DFT results

1. Te2SeO7 in Pmn21, interstitial Cu, in equilibrium with the phases into which the crystal would decompose: r²SCAN+rVV10 with HSE06 band edges (remark: further charges may be stable) E_form at the VBM (q = +3) -1.86 eV, E_form at the VBM (q = +2) -1.91 eV, E_form at the VBM (q = 0) 1.23 eV, E_form at the VBM (q = -1) 3.17 eV
2. RhMnBaP2 in I-4m2, (100) facet, 3.9 Å thick film: HSE06 computed band gap 0.00 eV
3. Y2Co3Al in P63/mmc: r²SCAN real part of the relative permittivity at 633 nm -3.1, imaginary part of the dielectric function at 633 nm 21
4. Ba2SeO5 in I4mm: r²SCAN shifted to the HSE06 gap refractive index extrapolated to infinite wavelength 1.80, electronic dielectric constant 3.23, real part of the complex refractive index at 589 nm 1.82, zero-frequency electronic birefringence Δn(0) 0.061, birefringence at 589 nm 0.068, Abbe no. 44
5. BiYCaSe4 in P2/m: HSE06 with spin–orbit coupling undoped Seebeck coefficient along the best-conducting direction at 900 K -480 μV/K, undoped Seebeck coefficient along the second-best conducting direction at 900 K -370 μV/K, Seebeck coefficient α without doping (third most conductive axis, T = 900 K) 950 μV/K
6. Pd2Nb5Hf in Immm: r²SCAN ρ 10.13 g/cc, avg. NN distance r_NN 2.771 Å, a 3.530 Å, lattice constant b 4.411 Å, cell parameter along the c axis 18.02 Å, average bond length from Nb to its 14 closest atoms 3.042 Å
7. Pd2RuTa in P4/mmm: r²SCAN shear elastic modulus 122 GPa, Young's modulus (Y) 315 GPa, transverse contraction ratio 0.29, ρ 13.8 g/cc, hydrostatic bulk modulus 253 GPa, A^U 0.47
8. BiGeTe3 in P-31m, O on Te's site, in the growth that favours it most: r²SCAN+rVV10 with HSE06 band edges (remark: further charges may be stable) formation energy for E_F in the middle of the band gap 1.54 eV
9. C16H24Mn3N22O10 in P-1: r²SCAN+rVV10 Néel temperature T_N 28 K, magnetic transition temperature (MFA) 106 K, Curie-Weiss temperature θ_CW -91 K
10. Ta4C3N in I4/mmm: r²SCAN mean atomic volume 11.0 Å^3/atom
11. Au/GaN(10-10) Schottky junction: r²SCAN interfacial energy per unit area (γ_int) 1.48 J m-2
12. ReO3-type calcium zirconium hexafluoride: PBEsol lowest ω_opt(Γ) (< 0 if imaginary) 30.35 1/cm
13. AuPd3YB in P6/mmm: r²SCAN Y 4d PDOS per atom integrated over occupied states 1.8, occupied Y 4d band center relative to the Fermi level -3.10 eV, Pd 4d PDOS per atom integrated over occupied states 9.2, occupied Pd 4d band center relative to the Fermi level -3.84 eV, Au 5d PDOS per atom integrated over occupied states 9.7, occupied Au 5d band center relative to the Fermi level -4.64 eV
14. aluminium tetraoxycarbide in Cmc21, Al 2p core level, reference: aluminium, in space group 225: r²SCAN binding energy with respect to the top of the valence band 71.90 eV, core-level binding energy shift -0.80 eV, core-level shift in the initial-state approximation -3.10 eV, relaxation contribution to the binding energy shift 2.30 eV
15. AlPtIrTi in I-4m2: r²SCAN resistivity–mean free path product along the worst axis 87.1 ×10⁻¹⁶ Ω m²
16. rock-salt HfN in Fm-3m, +2% biaxial strain in the (111) plane: PBEsol density of electronic states g(E) within roughly 0.2 eV on either side of the Fermi level 0.300 states/eV per atom, ⟨v_F⟩ 10.79 10⁵ m/s, unscreened plasma energy averaged over polarisation directions 9.026 eV, basal-plane Drude plasma energy ħω_p 9.017 eV, intraband plasma frequency ω_p (E ∥ c) 9.045 eV, direction-averaged ρλ 6.830 10⁻¹⁶ Ω m² [experimental value: HfN (Fm-3m): plasma energy = 8.09 eV (film, 295 K, Drude-Lorentz fit to published optical spectra), plasma energy = 8.01 eV (film, 295 K, Drude-Lorentz fit to published optical spectra), plasma energy = 7.3 eV (film, 295 K, Drude-Lorentz fit to published optical spectra)]